Computed values

HSE06 hybrid DFT run on tetragonal LaOBr [P4/nmm, no. 129] finished: theoretical lowest direct bandgap = 5.231 eV; vs measured: optical gap 5.35 eV (powder, diffuse reflectance edge)
GW (G₀W₀@HSE06) run on α-cristobalite SiO₂ finished: theoretical lowest direct bandgap = 9.266 eV; vs measured: SiO2 (P42/mnm): optical gap 8.75 eV (single crystal, 290 K, optical absorption threshold)
HISS+SOC run on monoclinic Ga₅AlP₄As₂ (010) surface [Cm, no. 8], film thickness 5.8 Å finished: theoretical lowest direct bandgap = 1.446 eV
HSE06 hybrid DFT run on trigonal YInPbCl₆ [P312, no. 149] finished: theoretical lowest direct bandgap = 4.736 eV
DFT-LDA run on orthorhombic ordered In₀.₂₅Al₀.₇₅P₀.₇₅Sb₀.₂₅ [Pmm2, no. 25], constrained to the InAl₃P₃As lattice finished: theoretical lowest direct bandgap = 0.849 eV
r2SCAN+rVV10 run on tetragonal KAlF₂Cl₂ [P4/mmm, no. 123] finished: theoretical lowest direct bandgap = 6.168 eV
WC run on trigonal Li₃Lu₂ScSe₆ [P-31m, no. 162] finished: theoretical lowest direct bandgap = 2.037 eV
ωB97X run on monoclinic C₄H₁₂Cl₂PtS₂ [P2₁/c, no. 14], at 0.5 gigapascals finished: theoretical lowest direct bandgap = 9.229 eV
HISS run on Pb2CdSn2S5 [R-3m] finished: theoretical lowest direct bandgap = 0.802 eV
HSE06 hybrid DFT run on monoclinic CaAuO₂ [C2/m, no. 12], constrained to the SrAuO₂ lattice finished: theoretical lowest direct bandgap = 2.646 eV
HSE06 hybrid DFT run on rhombohedral Cd₆MgTe₇ [R3m, no. 160] finished: theoretical lowest direct bandgap = 1.679 eV
HSE06 hybrid DFT run on rhombohedral ordered PbHgS₀.₅Se₁.₅ [R3m, no. 160] finished: theoretical lowest direct bandgap = 1.042 eV
DFT (PBEsol) run on PoO2 [Fm-3m] finished: theoretical lowest direct bandgap = 2.858 eV
r2SCAN meta-GGA run on chalcopyrite AgAlS₂ [I-42d, no. 122], biaxially strained by +2.4% in the (110) plane finished: theoretical lowest direct bandgap = 2.413 eV; vs measured: unstrained AgAlS2 (chalcopyrite, I-42d): band gap 3.13 eV
HSE06 hybrid DFT run on rhombohedral ordered K₀.₅Na₀.₅BaBr₃ [R3, no. 146] finished: theoretical lowest direct bandgap = 5.710 eV
HSE06 hybrid DFT run on orthorhombic Cs₂TlCl₃ [Immm, no. 71], constrained to the Cs₂TlBr₃ lattice finished: theoretical lowest direct bandgap = 5.158 eV